First-principles data

Task: estimate the r2SCAN result for Ti5Ta5Mo2 (space group C2/m).
Answer: energy above hull 68 meV/atom, cohesive energy 6.22 eV/atom, states at Fermi level 1.19 per eV per atom, unenhanced Sommerfeld coefficient 33.6 mJ/(mol K²), density 10.79 g/cm³ and formation energy with spin-orbit coupling -0.018 eV/atom

Q: What does r2SCAN give for Cu6Au5Ga (space group Cmmm)?
A: The energy above hull is 15 meV/atom, the cohesive energy is 3.67 eV/atom, the states at Fermi level is 0.30 per eV per atom, the unenhanced Sommerfeld coefficient is 8.4 mJ/(mol K²), the density is 13.85 g/cm³ and the formation energy with spin-orbit coupling is -0.075 eV/atom.

Task: estimate the r2SCAN result for V5W4Pd (space group P4/mmm).
Answer: energy above hull 44 meV/atom, cohesive energy 6.01 eV/atom, states at Fermi level 0.80 per eV per atom, unenhanced Sommerfeld coefficient 18.9 mJ/(mol K²), density 12.58 g/cm³ and formation energy with spin-orbit coupling -0.070 eV/atom

Q: What does PBEsol+DMFT give for NbS2 (space group C2/m)?
A: The electronic heat capacity coefficient γ is 5.490 mJ/(mol K²).
Experimentally, NbS2 (2H, P63/mmc) has a Sommerfeld coefficient of 18 mJ/(mol K²) (approximate value).

Task: estimate the r2SCAN+rVV10 result for Na2Ag2UTe4 (space group C2/m).
Answer: energy above hull 0.0 meV/atom, cohesive energy 3.52 eV/atom, states at Fermi level 0.26 per eV per atom, unenhanced Sommerfeld coefficient 5.49 mJ/(mol K²), density 6.54 g/cm³ and formation energy with spin-orbit coupling -0.775 eV/atom

Q: What does r2SCAN give for YFeSi2 (space group P21/m)?
A: The energy above hull is 0.0 meV/atom, the cohesive energy is 5.16 eV/atom, the states at Fermi level is 0.37 per eV per atom, the unenhanced Sommerfeld coefficient is 3.48 mJ/(mol K²) and the density is 5.15 g/cm³.

Q: What does r2SCAN+rVV10 give for Ca2CeN2 (space group R-3m)?
A: The energy above hull is 6 meV/atom, the cohesive energy is 4.93 eV/atom, the states at Fermi level is 0.58 per eV per atom, the unenhanced Sommerfeld coefficient is 6.80 mJ/(mol K²) and the density is 4.04 g/cm³.

Task: estimate the PBEsol+DMFT result for Sc2NiZn3 (space group R-3m).
Answer: electronic heat capacity coefficient γ 9.630 mJ/(mol K²)

Task: estimate the r2SCAN result for SrPd2Sn2 (space group P4/nmm).
Answer: energy above hull 0.0 meV/atom, cohesive energy 4.05 eV/atom, states at Fermi level 0.46 per eV per atom, unenhanced Sommerfeld coefficient 5.45 mJ/(mol K²), density 7.68 g/cm³ and formation energy with spin-orbit coupling -0.742 eV/atom

Task: estimate the r2SCAN result for Y4RuIn (space group F-43m).
Answer: energy above hull 6 meV/atom, cohesive energy 4.63 eV/atom, states at Fermi level 0.74 per eV per atom, unenhanced Sommerfeld coefficient 10.50 mJ/(mol K²) and density 5.97 g/cm³

Q: What does r2SCAN+U give for K4CaPu3O8 (space group R-3m)?
A: The energy above hull is 1 meV/atom, the states at Fermi level is 0.26 per eV per atom, the unenhanced Sommerfeld coefficient is 9.9 mJ/(mol K²), the density is 6.48 g/cm³ and the states at Fermi level with spin-orbit coupling is 0.36 per eV per atom.

Q: What does r2SCAN give for La6RhAg2C (space group P21/c)?
A: The energy above hull is 50 meV/atom, the cohesive energy is 4.55 eV/atom, the states at Fermi level is 0.98 per eV per atom, the unenhanced Sommerfeld coefficient is 23.2 mJ/(mol K²) and the density is 6.61 g/cm³.

Task: estimate the r2SCAN result for CaRuAl4Si2 (space group P4/mmm).
Answer: energy above hull 59 meV/atom, cohesive energy 4.46 eV/atom, states at Fermi level 0.25 per eV per atom, unenhanced Sommerfeld coefficient 4.80 mJ/(mol K²) and density 3.56 g/cm³

Q: What does r2SCAN give for Ni3Sn4 with 3 of 9 Ni atoms replaced by Pd?
A: The volume change on forming from the elements is -10.3 %, the heat of formation is -0.334 eV/atom and the energy above competing phases is 0.0019 eV/atom.

Q: What does PBEsol+DMFT give for the (001) NbAu2 surface (space group I4/mmm) (6.0 Å thick)?
A: The electronic heat capacity coefficient γ is 12.009 mJ/(mol K²).

Task: estimate the r2SCAN result for Cu2GaAlS4 (space group I-4).
Answer: volume at 300 K 18.67 Å³/atom, density at 300 K 3.91 g/cm³, static bulk modulus 87 GPa, bulk modulus at 0 K 85 GPa, bulk modulus at 300 K 83 GPa and heat capacity at constant pressure at 300 K 177.6 J/(mol K)

Task: estimate the r2SCAN result for LaNi2Al2 (space group Fddd).
Answer: energy above hull 76 meV/atom, cohesive energy 4.60 eV/atom, states at Fermi level 0.63 per eV per atom, unenhanced Sommerfeld coefficient 7.45 mJ/(mol K²) and density 5.73 g/cm³

Q: What does r2SCAN+rVV10 give for dashkovaite (C2H6MgO6)?
A: The vibrational entropy (50 K) is 15 J/(mol K), the vibrational entropy (100 K) is 54 J/(mol K), the vibrational entropy (200 K) is 134 J/(mol K), the vibrational entropy (298 K) is 200 J/(mol K), the vibrational entropy (600 K) is 352 J/(mol K) and the vibrational entropy (1000 K) is 495 J/(mol K).

Q: What does r2SCAN, harmonic, at constant volume give for YAlB4 (space group Cmmm)?
A: The harmonic heat capacity at 298 K by r2SCAN is 96.0 J/(mol K).

Q: What does r2SCAN give for Hf2ZrNiPd3As4 (space group Pm)?
A: The energy above hull is 16 meV/atom, the cohesive energy is 5.11 eV/atom, the states at Fermi level is 0.09 per eV per atom, the unenhanced Sommerfeld coefficient is 2.3 mJ/(mol K²), the density is 9.65 g/cm³ and the formation energy with spin-orbit coupling is -0.850 eV/atom.

Q: What does r2SCAN+rVV10 give for TiV2Te6 (space group P-1)?
A: The energy above hull is 69 meV/atom, the cohesive energy is 3.88 eV/atom, the states at Fermi level is 0.32 per eV per atom, the unenhanced Sommerfeld coefficient is 6.75 mJ/(mol K²), the density is 6.23 g/cm³ and the formation energy with spin-orbit coupling is -0.570 eV/atom.

Q: What does r2SCAN give for SrRuO3 (space group R-3c)?
A: The energy above hull is 0.0 meV/atom, the cohesive energy is 5.37 eV/atom, the states at Fermi level is 0.23 per eV per atom, the unenhanced Sommerfeld coefficient is 2.65 mJ/(mol K²) and the density is 6.48 g/cm³.
In experiments on SrRuO3 (Pnma), the Sommerfeld coefficient is 30 mJ/(mol K²) (from 1 to 7 K, by relaxation calorimetry, on a polycrystal). In experiments on SrRuO3 (orthorhombic, Pnma), the density is 6.484 g/cm³.

Task: estimate the r2SCAN result for La2ThRe2N6 (space group I4/mmm).
Answer: energy above hull 46 meV/atom, cohesive energy 6.40 eV/atom, states at Fermi level 0.24 per eV per atom, unenhanced Sommerfeld coefficient 6.2 mJ/(mol K²), density 10.43 g/cm³ and formation energy with spin-orbit coupling -1.156 eV/atom

Q: What does r2SCAN give for ScAgSn2 (space group P4/mmm)?
A: The energy above hull is 55 meV/atom, the cohesive energy is 3.67 eV/atom, the states at Fermi level is 0.44 per eV per atom, the unenhanced Sommerfeld coefficient is 4.12 mJ/(mol K²), the density is 7.50 g/cm³ and the formation energy with spin-orbit coupling is -0.319 eV/atom.

Q: What does PBEsol+DMFT give for TiVSn2S8 (space group P-3m1) ((0001) biaxial strain, ε = -3.6%)?
A: The electronic heat capacity coefficient γ is 25.38 mJ/(mol K²).

Q: What does r2SCAN give for SrRhZn4 (space group Pmma)?
A: The energy above hull is 50 meV/atom, the cohesive energy is 2.49 eV/atom, the states at Fermi level is 0.37 per eV per atom, the unenhanced Sommerfeld coefficient is 5.16 mJ/(mol K²) and the density is 6.49 g/cm³.

Task: estimate the r2SCAN+rVV10 result for Cd3ZnTe4 (space group P-43m).
Answer: vibrational entropy (50 K) 76.8 J/(mol K), vibrational entropy (100 K) 168.0 J/(mol K), vibrational entropy (200 K) 290.4 J/(mol K), vibrational entropy (298 K) 367.2 J/(mol K), vibrational entropy (600 K) 504.8 J/(mol K) and vibrational entropy (1000 K) 605.6 J/(mol K)

Q: What does r2SCAN give for La2Mg7 (space group R-3m)?
A: The energy above hull is 40 meV/atom, the cohesive energy is 2.30 eV/atom, the states at Fermi level is 0.74 per eV per atom, the unenhanced Sommerfeld coefficient is 15.66 mJ/(mol K²) and the density is 3.06 g/cm³.

Task: estimate the PBEsol result for Zr2ScAl9 (space group P-3m1).
Answer: mean linear thermal expansion coefficient at 300 K 11.43 10⁻⁶/K, mean Grüneisen parameter at 300 K 1.601, heat capacity at constant pressure at 300 K 274.8 J/(mol K) and entropy at 298.15 K 290.5 J/(mol K)

Q: What does r2SCAN give for ZrVRu (space group Imma)?
A: The energy above hull is 55 meV/atom, the cohesive energy is 5.99 eV/atom, the states at Fermi level is 0.76 per eV per atom, the unenhanced Sommerfeld coefficient is 5.37 mJ/(mol K²) and the density is 8.25 g/cm³.

Task: estimate the r2SCAN result for Ba2Ag12Al5 (space group R-3m).
Answer: energy above hull 40 meV/atom, cohesive energy 3.13 eV/atom, states at Fermi level 0.36 per eV per atom, unenhanced Sommerfeld coefficient 16.3 mJ/(mol K²) and density 7.48 g/cm³

Q: What does PBEsol+DMFT give for Ba2MgMnO6 (space group Fm-3m)?
A: The electronic heat capacity coefficient γ is 38.12 mJ/(mol K²).